Computed values

Compound & Symmetry & Case & experiment & Functional & Remark & Result \\
\hline
NiNa$_2$KO$_2$ & I4/mmm & - & - & r²SCAN & - & energy above hull (E$_{hull}$) 18 meV/atom; cohesive energy 3.44 eV per atom; mass density 3.01 g cm⁻³ \\
CrICl$_2$ & C2/m & - & - & r2SCAN+U+rVV10 & - & layer exfoliation energy 13.2 meV/Å^2; E$_{exfol}$/atom 57 meV/atom; ionization potential (IP) of the isolated layer 6.86 eV \\
ZnIrCa$_4$ & C2/c & - & - & r²SCAN & - & stiffness matrix element C$_{46}$ 1.7 GPa \\
NiCo$_3$Si$_8$ & Pm-3m & dilute As solute & - & r²SCAN & it replaces Si & solution energy E$_{sol}$ at solute saturation 0.73 eV; solute-induced volume change 3.1 Å³ per solute atom; vacancy–solute binding energy at the most strongly binding neighbor site 0.36 eV \\
SrSnSi & C2/m & - & - & r²SCAN & - & R at λ = 450 nm 48 %; R at λ = 550 nm 47 %; R at λ = 633 nm 44 %; R at λ = 650 nm 44 % \\
CO$_2$ & P4$_2$/mnm & at 6 GPa & CO2 (Pa-3) at ambient pressure: volume 14.82 Å³/atom (150 K, diffraction) & LDA & - & volume 10.1 Å³/atom \\
ZrScGe$_2$ & Amm2 & - & - & r²SCAN & - & Sc 3d contribution to N(E$_F$) in states per eV per Sc atom 0.54; Zr 4d contribution to N(E$_F$) in states per eV per Zr atom 0.61; Ge 4s contribution to N(E$_F$) in states per eV per Ge atom 0.005; Ge 4p contribution to N(E$_F$) in states per eV per Ge atom 0.083 \\
In$_6$LaSr & P4/mmm & - & - & r²SCAN & - & R at λ = 450 nm 72 %; R at λ = 550 nm 78 %; R at λ = 633 nm 78 %; R at λ = 650 nm 78 % \\
SrCoO6I & P312 & - & - & r²SCAN & - & frequency of the lowest Γ-point optical mode (negative values denote imaginary frequencies) 126.6 1/cm \\
InS(010)/AlInP$_2$(100) [zincblende (110)] heterointerface & - & - & - & r2SCAN+rVV10 with HSE06 band edges & - & valence band discontinuity ΔE$_v$ (positive if higher in the film) 0.00549 eV; conduction band discontinuity ΔE$_c$ (positive if higher in the film) -0.294 eV \\
TiO(001) on top of SnO$_2$(100) & - & - & - & r2SCAN+rVV10 & - & shortest interatomic distance across the interface 1.83 Å; interface dipole Δ -2.89 eV \\
Si2GeO6 & C222 & - & - & r²SCAN & - & volume 14.5 Å³/atom \\
HgSrO$_2$ & R-3m & at 600 K & - & r²SCAN & - & force from third-order IFCs as % of that from second-order IFCs at classical thermal displacements 28; 100 × τ$_{4ph}$⁻¹/τ$_{total}$⁻¹ for heat-carrying modes 15; coherences' conductivity κ$_C$ as a percentage of total lattice thermal conductivity 3 \\
Ir$_2$Li$_2$B & P4/mbm & - & - & r²SCAN & - & formation energy per atom -0.36 eV per atom \\
Bi on GaN(000-1) & - & - & - & r2SCAN with HSE06 band edges & this method failed its lab check & n-SBH 1.82 eV; p-SBH 1.33 eV \\
AgSr$_2$O$_2$I & R-3m & - & - & SCAN & - & formation energy per atom -2.12 eV per atom \\
Ba4Au3Sn & Pmm2 & - & - & r²SCAN & - & interband part of Im ε(ω) at a photon energy of 3 eV 5.2; interband part of Im ε(ω) at a photon energy of 5 eV 6.8 \\
ZrCu$_2$Te$_2$Se & C2/m & - & - & r²SCAN & - & volume 24.2 Å³/atom \\
AlNi$_9$Zr$_2$ & P4/mmm & - & - & r²SCAN & - & unscreened Drude plasma frequency ħω_p 2.40 eV; minimum Drude plasma frequency over polarization directions 2.17 eV; ħω of the lowest plasmon 15.50 eV; plasmonic quality factor −ε$_1$/ε$_2$ at 633 nm 0.15; α$_s$ (opaque sample) 39 %; visible transmittance T$_{vis}$ at a film thickness of 10 nm 15 % \\
half-Heusler GaLiSi & - & holes & - & r2SCAN + spin-orbit coupling & The undoped crystal's own electrons and holes change the coefficient by 10 μV/K or more up to 10¹⁹ per cm³ at 600 K and up to 10²⁰ at 900 K, and the second set's often at heavier doping and lower temperature too. Those values hang on the gap, and on giving electrons and holes the same relaxation time. r2SCAN usually makes a gap too narrow. HSE06 gives these bands a gap of 0.54 eV & S (600 K, doping 1e+18 cm⁻³) 155 μV K⁻¹; S (600 K, doping 1e+19 cm⁻³) 309 μV K⁻¹; S (600 K, doping 1e+20 cm⁻³) 173 μV K⁻¹; S (600 K, doping 1e+21 cm⁻³) 48 μV K⁻¹ \\
LiSrGdTe3 & Cmcm & - & - & r2SCAN+rVV10 & - & net magnetic moment μ 0.00 Bohr magnetons per atom \\
Pt$_6$PdMg$_5$ & Immm & - & - & r²SCAN & - & formation energy per atom -0.80 eV per atom \\
Ni$_4$Au$_2$Pt & Cmmm & - & - & MACE-MPA-0 (machine-learned potential) & - & frequency of the lowest Γ-point optical mode (negative values denote imaginary frequencies) 25.41 1/cm \\
LiRbTe & P-6m2 & - & - & GGA-PBEsol & - & frequency of the lowest Γ-point optical mode (negative values denote imaginary frequencies) 70.66 1/cm; lattice thermal conductivity (κ$_{xx}$ + κ$_{yy}$ + κ$_{zz}$)/3 at 300 K 1.669 W m-1 K-1; phonon thermal conductivity perpendicular to the c-axis at 300 K 1.935 W m-1 K-1; c-axis component of the lattice thermal conductivity tensor at 300 K 1.139 W m-1 K-1; directionally averaged lattice thermal conductivity at 300 K without isotope scattering 1.752 W m-1 K-1; relative permittivity ε$_r$ (electronic contribution, averaged over directions) 4.344 \\
Ga$_4$Ni$_5$Co$_2$Sb$_4$ & R3m & - & - & RPBE & - & carbon adsorption energy calculated with the RPBE functional 2.95 eV \\
Ni$_3$CoSe$_4$ & P-43m & -1% biaxial strain in the (110) plane & - & HSE & doubtful & largest local spin magnetic moment μ$_{spin}$ 2.178 Bohr magnetons \\
bct Sn & I4/mmm & - & - & r²SCAN & - & absorption cross section per particle volume (C$_{abs}$/V) for a small sphere immersed in water, 400 to 700 nm 4.7 μm²/μm³; absorption cross section per particle volume (C$_{abs}$/V) for a small sphere immersed in water, 700 to 1350 nm 1.2 μm²/μm³ \\
ZnPtMg$_2$ & Pmmn & - & - & r²SCAN & - & DOS at the Fermi level (SOC included) 0.35 per eV per atom; spin-orbit-corrected cohesive energy E$_{coh}$ 3.05 eV per atom \\
PtPd$_8$ & I4/mmm & - & - & r²SCAN & - & bulk elastic modulus 193 GPa \\
AuIBr$_3$ & P1 & - & - & r2SCAN+rVV10 & - & DOS at the Fermi level (SOC included) 0.12 per eV per atom \\
NiTlIO$_6$ & P312 & - & - & r²SCAN & - & closest I–O contact distance 1.90 Å; closest Ni–O contact distance 2.01 Å; closest Tl–O contact distance 2.29 Å \\
Zn$_4$Ag$_3$Mg$_2$ & C2/m & - & - & r²SCAN & - & interband part of Im ε(ω) at a photon energy of 0.5 eV 83; interband part of Im ε(ω) at a photon energy of 0.75 eV 40; interband part of Im ε(ω) at a photon energy of 1 eV 32; interband part of Im ε(ω) at a photon energy of 1.25 eV 34; interband part of Im ε(ω) at a photon energy of 1.5 eV 28; interband part of Im ε(ω) at a photon energy of 2 eV 20 \\